post-perovskite CaIrO3 by PBE+D3 → unit-cell edge length a 3.185 Å, b-axis length 9.753 Å, unit-cell parameter c 7.295 Å; vs expt.: a = 3.146, b = 9.864, c = 7.299 Å (powder X-ray diffraction, on the paper's own axes)
GdPt in Pnma by AM05 → unit-cell edge length a 7.040 Å, b-axis length 4.474 Å, unit-cell parameter c 5.555 Å; vs expt.: a = 7.164, b = 4.458, c = 5.574 Å (diffraction, on the paper's own axes)